Calculated properties

When Cu1 In2 Na1 S4 [I-42m] is calculated with r2SCAN+rVV10, the theoretical smallest direct gap is 0.78 eV.
When Al4 Co1 Fe3 [P4/mmm] is calculated with DFT-r2SCAN, the DOS at E_F is 0.23 per eV per atom.
When Al2 Ga1 Y3 [P-3m1] is calculated with DFT-r2SCAN, the spectral width of the hyperbolic regime is 0.00 eV and the average interband ε₂ between 800 and 2500 nm is 21.
When Ga on Al's site in Ag2GaAlO4 [P-3m1] (in equilibrium with the phases into which the crystal would decompose) is calculated with r2SCAN with HSE06 band edges, the defect formation enthalpy with the Fermi energy at midgap is 0.05 eV.
When Mg2Al4Si5O18 [P1] is calculated with DFT-r2SCAN, the 3p-projected electron count per Al site in the occupied bands is 0.7, the occupied Al 3p band centre relative to the VBM is -3.69 eV, the 3p-projected electron count per Si site in the occupied bands is 0.9, the occupied Si 3p band centre relative to the VBM is -4.89 eV, the 2p-projected electron count per O site in the occupied bands is 5.2 and the occupied O 2p band centre relative to the VBM is -3.00 eV.
We ran DFT-r2SCAN on In1 Mg14 Pb1 [P4/mmm] and found that its shear modulus μ is 21 GPa and its tensile modulus is 54 GPa.
We ran r2SCAN+rVV10 on ordered In0.5Al0.5Se [Cm] and found that its V/N is 27 Å3/atom.
We ran DFT-r2SCAN on Ba3 O6 Ti2 [I4/mmm] and found that its V/N is 16 Å3/atom.
When fcc Au (+1.5% biaxial strain in the (111) plane) is calculated with DFT (LDA), the resistivity–mean free path product in the basal plane is 8.367 10⁻¹⁶ Ω m², the c-axis resistivity–mean free path product is 8.278 10⁻¹⁶ Ω m² and the average in-plane stress (tensile positive) is 2.298 GPa.
When Ag3 Au1 Te2 [I4_132] is calculated with DFT-HSE06, the theoretical smallest direct gap is 0.63 eV, the theoretical SOC-corrected band gap is 0.53 eV and the theoretical SOC-corrected minimum direct gap is 0.58 eV. In the lab, it shows a band gap of 0.58 eV (cubic petzite, powder, 300 K, UV-Vis-NIR diffuse reflectance).
When Ir1 Nb6 Ni1 [Pm-3] is calculated with MACE-MPA-0 (machine-learned potential), the G_VRH is 83.28 GPa, the Young's modulus (Voigt–Reuss–Hill average) is 219.8 GPa, the elastic tensor component C11 is 352.4 GPa, the elastic tensor component C12 is 129.2 GPa, the elastic tensor component C44 is 68.35 GPa and the VRH Poisson's ratio is 0.320.
We ran r2SCAN+rVV10 on Ba1 Hg1 Se4 Sn1 [Ama2] and found that its V/N is 31 Å3/atom.
When Co1 Ni2 Ta1 [Pmmn] is calculated with DFT-r2SCAN, the ΔH_f is -0.3 eV per atom.
We ran DFT-PBEsol on N2 Pt1 Re1 [P6_3/mmc] and found that its compression modulus is 339 GPa.
When N6 Ta1 Zr5 [C2/m] is calculated with DFT-r2SCAN, the ρ_calc is 8.47 g/cc, the energy relative to competing phases is 72 meV per atom, the cohesion energy is 7.21 eV per atom and the electronic density of states at the Fermi level N(E_F) is 0.35 per eV per atom.
When As2 Ba1 Mg1 Sr1 [Cmc2_1] is calculated with r2SCAN and r2SCAN+rVV10, the electronic contribution to the dielectric constant is 7.85, the ionic part of the relative permittivity is 6.87, the real part of the refractive index is 2.80, the birefringence δ is 0.078, the normal-incidence reflectance below the band gap is 0.225 and the electronic polarizability is 25.2 Å³ per formula unit.
We ran MN12-SX on a neutral Zn-on-Cd antisite (Zn_Cd) (site 2 of 3) in Cd3 Hg2 Te6 Zn1 [P1] (36-atom cell) and found that its theoretical largest gap near E_F is 1.064 eV and its theoretical HOMO-LUMO gap is 1.064 eV.
We ran DFT-r2SCAN on O14 Tl3 V5 [P31m] and found that its principal component of the electric field gradient at the thallium site is 5.12 ×10²¹ V/m² and its asymmetry parameter η of the Tl EFG tensor is 0.74.
When Np3 Rb4 S8 Zr1 [R-3m] is calculated with r2SCAN+rVV10, the magnitude of the Np spin magnetic moment with spin-orbit coupling is 3.49 μ_B, the magnitude of the Zr spin magnetic moment with spin-orbit coupling is 0.40 μ_B and the total spin moment (SOC included) is 0.07 μB per formula unit.
When the O 1s core level of La2W2O9 [P-1] is calculated with DFT-HSE06, the electron binding energy with the valence band edge E_v taken as zero is 526.66 eV.
When H in an interstitial position (H_i) in dolomite-type MgSn(BO3)2 is calculated with r2SCAN with HSE06 band edges, the ZPL (h⁺ capture at q = -1) is 4.05 eV, the relaxation energy E_rel (hole capture, initial charge -1) is 2.05 eV, the ⟨ħω⟩ (h⁺ capture, initial q = -1) is 89 meV, the lower bound on the electron–phonon coupling strength (Huang–Rhys S) for hole capture at defect charge -1 is 23.1, the classical hole capture barrier from the configuration coordinate diagram (initial charge -1) is 0.49 eV and the photoluminescence peak energy for radiative recombination of a valence-band hole with the defect in charge state -1 is 2.00 eV.
When C9H19Br2N3O5Pt [P-1] is calculated with r2SCAN+rVV10, the energy above hull (E_hull) is 195 meV per atom, the cohesion energy is 4.31 eV per atom, the ρ_calc is 2.63 g/cc and the formation enthalpy with spin-orbit coupling is -0.423 eV per atom.
When S incorporated on the Cl sublattice (S_Cl) in Au1 Cl1 O3 Se1 [P-1] (site 2i at 0.27 0.2 0.43, in equilibrium with the phases into which the crystal would decompose) is calculated with r2SCAN+rVV10 with HSE06 band edges, the defect formation enthalpy with the Fermi energy at midgap is 5.06 eV.
When Hg2 In1 Rb1 Se4 [I222] is calculated with DFT-PBEsol, the lowest optical phonon frequency at Γ (imaginary shown as negative) is 29.27 cm⁻¹, the mean clamped-ion dielectric constant is 6.642 and the long-wavelength index of refraction (isotropic average) is 2.577.
When Amm2 KNbO3(010) on Fd-3m Si(110), lattice match 2 is calculated with r2SCAN+rVV10, the work per unit area to separate the interface into two free surfaces is 1.57 J m-2, the shortest interfacial contact distance is 1.68 angstrom and the dipole-induced potential shift at the interface is -0.616 eV.
We ran DFT-r2SCAN on Co2 Ga1 Mg2 [P4/mbm] and found that its compression modulus is 94 GPa.
When cubic CsCdCl3 [Pm-3m] is calculated with r2SCAN+rVV10, the shortest Cd–Cl distance is 2.61 angstrom and the shortest Cs–Cl distance is 3.69 angstrom.
We ran r2SCAN+rVV10 on the TiN(001)/MoO2(−101) interface (remark: this method failed its lab check) and found that its reversible work per unit area to separate the interface into two free surfaces is 1.87 J m-2 and its work of adhesion W_ad (at most 2γ_metal) is 1.87 J m-2.
When a C1 Y2(001) slab [Fd-3m] (12.8 Å film) is calculated with DFT-PBEsol, the N(E) within ~0.2 eV of E_F is 0.948 states/eV per atom.
When Y3Co2In [P4/mmm] is calculated with r2SCAN+SOC, the spin magnetization μ₀M is 0.12 T.
When Ge1 Mn2 Rh1 [P4/mmm] is calculated with DFT-r2SCAN, the V/N is 14 Å3/atom.
We ran DFT-r2SCAN on C1 Ni3 [R-3c] and found that its Ni RMS displacement per axis at 298 K is 0.075 angstrom and its C RMS displacement per axis at 298 K is 0.072 angstrom.